Computed values

compound, space group, system, functional, remark, result, experimental value
Sc6FeSb2, P-62m, -, r2SCAN, -, mean interband ε2 from 800 to 2500 nm 29, -
thallium calcium chloride, Cmcm, -, r2SCAN+rVV10, -, hole mass (along c) 1.6 m_e; hole mass (along a) 2.3 m_e; hole mass (along b) 2.4 m_e, -
Cu2Ni2Zn, C2/m, -, r2SCAN, -, quadrupole coupling size (Cu) 5.00 MHz; highest NQR line (Cu) 2.78 MHz; field gradient Vzz (Zn) 1.43 ×10²¹ V/m²; field gradient's asymmetry (Zn) 0.78; quadrupole coupling size (Zn) 4.22 MHz; highest NQR line (Zn) 1.16 MHz, -
Gd3NbO7(100) [Cmcm]/CdS(110) [F-43m] junction, -, -, r2SCAN+rVV10, -, shortest distance across 2.20 Å, -
Ca2Pd5As2, P4/mmm, -, r2SCAN, -, width of hyperbolic range 0.00 eV; mean interband ε2 from 800 to 2500 nm 36, -
BaGe2P2, P42mc, -, r2SCAN, -, highest phonon frequency 374 cm-1; highest longitudinal phonon frequency at gamma 369 cm-1; mean phonon frequency 189 cm-1; Debye temperature of the mean phonon frequency 363 K; widest phonon gap 48 cm-1; zero point energy 35.2 meV/atom, -
EuHI, P4/nmm, -, r2SCAN+rVV10, -, energy above hull 0.0 meV/atom; cohesive energy 3.41 eV/atom; density 6.30 g/cm³; formation energy with spin-orbit coupling -1.335 eV/atom, -
mullite-type AlBO4Pb, -, -, HSE06, -, isotropic shear modulus 52.2 GPa; isotropic Young's modulus 130 GPa; isotropic Poisson's ratio 0.240; elastic constant C11 83.7 GPa; elastic constant C12 36.0 GPa; elastic constant C13 77.7 GPa, -
Co5IrSc6, Cmmm, -, PBEsol, -, longitudinal speed of sound in a polycrystal 5.558 km/s; transverse speed of sound in a polycrystal 2.952 km/s; elastic Debye temperature 399.7 K, -
C2O6SrZn, R-3, "(0001) face, top layer half a plane of Zn, then CO3, from the bulk band edges", HSE06, -, surface ionization energy 7.69 eV, -
AgAuZn2, Cm, -, r2SCAN, -, mean Bader basin volume (Ag) 17.1 Å³; mean Bader basin volume (Au) 20.2 Å³; mean Bader basin volume (Zn) 12.5 Å³, -
Pt2Sn3, P63/mmc, "V substituting for Sn (6-fold site), 16.7% V", HISS, -, density of states within about 0.4 eV of the Fermi level 0.363 states/eV per atom; spin polarisation near the Fermi level 5.24 %; net spin moment of the cell 2.398 μB; largest spin moment on one atom 2.623 μB, -
monazite praseodymium orthophosphate, -, -, r2SCAN, -, volume 12.5 Å³/atom, volume = 12.30 Å³/atom (diffraction)
C11H9ClCuN9, P21/m, -, r2SCAN+rVV10, -, nearest neighbours (C–H) 1.08 Å; nearest neighbours (C–N) 1.32 Å; nearest neighbours (N–N) 1.33 Å; nearest neighbours (Cu–N) 1.97 Å; nearest neighbours (Cu–Cl) 2.27 Å, -
Au2Ba3Sb2, C2/m, -, r2SCAN+rVV10, -, mean Bader basin volume (Ba) 29.0 Å³; mean Bader basin volume (Au) 30.9 Å³; mean Bader basin volume (Sb) 44.3 Å³, -
Ir5Nb, Cmmm, -, r2SCAN, -, nearest neighbours (Ir–Ir) 2.71 Å; nearest neighbours (Nb–Ir) 2.71 Å, -
NiP2Se7, P-3m1, -, r2SCAN+rVV10, -, magnetic moment 0.00 μB/atom, -
N4Nb2RuTi, P-3m1, -, PBEsol, -, lowest optical phonon at the zone centre (negative if imaginary) 124.8 cm⁻¹; resistivity from phonons at 300 K (in the basal plane) 68.99 μΩ cm; resistivity from phonons at 300 K (along c) 316.5 μΩ cm; electron-phonon coupling constant λ 1.007; electrons' mean free path at 300 K 1.600 nm, -
Ca2RhTaO6, P21/c, -, r2SCAN+SOC, "The undoped crystal's own electrons and holes change the coefficient by 10 μV/K or more up to 10¹⁸ per cm³ at 900 K, and the second set's often at heavier doping and lower temperature too. Those values hang on the gap, and on giving electrons and holes the same relaxation time. r2SCAN usually makes a gap too narrow. HSE06 gives these bands a gap of 2.93 eV; The holes are so heavy that they may hop rather than move in bands, which the calculation assumes", undoped conductivity over relaxation time (900 K) 0.0022 ×10¹⁸ per Ω m s, -
BCCr4, I422, -, MACE-MPA-0 (machine-learned potential), -, formation energy -0.21 eV/atom, -
Al2Se4Te, I4/m, -, HSE06, -, lattice constant a 7.691 Å; lattice constant c 6.368 Å; density 4.386 g/cm³; mean distance to the nearest neighbour 2.467 Å; shortest distance between two atoms 2.409 Å, -
MgScY2, P4/mmm, -, HSE06, -, formation energy -0.05 eV/atom, -
Hf2KN5Sc2, R-3m, -, r2SCAN, -, magnetic moment 0.00 μB/atom, -
YBiIrO6, P-31c, -, r2SCAN, -, mean spins with what they induce (Ir) 2.67 μB, -
Co2Pt3V, Cmmm, -, r2SCAN, -, mean Bader basin volume (V) 9.1 Å³; mean Bader basin volume (Co) 10.4 Å³; mean Bader basin volume (Pt) 17.4 Å³, -
Bi2Sn2Te5, P-3m1, holes, r2SCAN+SOC, "The undoped crystal's own electrons and holes change the coefficient by 10 μV/K or more up to 10¹⁹ per cm³ at 300 K, up to 10²⁰ at 600 K and up to 10²⁰ at 900 K, and the second set's often at heavier doping and lower temperature too. Those values hang on the overlap, and on giving electrons and holes the same relaxation time. r2SCAN can close a real gap. HSE06 gives these bands no gap", highest power factor over relaxation time (300 K) 28 ×10¹⁰ W/(m K² s); highest power factor over relaxation time (600 K) 49 ×10¹⁰ W/(m K² s), -
strontium sulfate, P2_1/c, at 300 K, r2SCAN, -, median speed (heat carriers) 2.5 km/s; median lifetime (heat carriers) 3.2 ps, -
BaPt3O7, R-3, temperature: 300, "Boltzmann equation in PET-MAD, on a structure that the potential relaxed and DFT didn't", -, mean lattice thermal conductivity with one isotope of each element at 300 K by the Boltzmann equation in a learned potential 7.77 W/(m K); share of the lattice thermal conductivity that is tunnelling between modes at 300 K by the Boltzmann equation in a learned potential 3.00 %; share of the heat-carrying phonons' scattering that is by four-phonon collisions at 300 K by the Boltzmann equation in a learned potential 6.0 %; free path beyond which half of the heat is carried at 300 K by the Boltzmann equation in a learned potential 56.4 nm, -
CoFe2Hf3, P4/mmm, -, r2SCAN+SOC, -, "orbital moments (spins along b, Co) 0.062 μB; orbital moments (spins along a, Fe) 0.006 μB; orbital moments (spins along a, Co) 0.057 μB", -
calcium lanthanum sulfide, I-42d, at 300 K, r2SCAN, -, frequency below which heat is carried (50%) 43 cm-1; frequency below which heat is carried (90%) 130 cm-1, -
GePdSe3, C2/m, -, r2SCAN+rVV10, -, highest phonon frequency 312 cm-1; mean phonon frequency 163 cm-1; Debye temperature of the mean phonon frequency 314 K; widest phonon gap 11 cm-1; zero point energy 30.4 meV/atom; isochoric specific heat at 298 K 0.281 J/(g K), -
Ti4Co5Ga, P4/mmm, -, r2SCAN, -, plasma frequency 3.66 eV; rms Fermi velocity 3.80 ×10⁵ m/s; resistivity times mean free path 14.7 ×10⁻¹⁶ Ω m²; lowest plasma frequency 2.86 eV; highest plasma frequency 4.01 eV; resistivity times mean free path along best axis 12.4 ×10⁻¹⁶ Ω m², -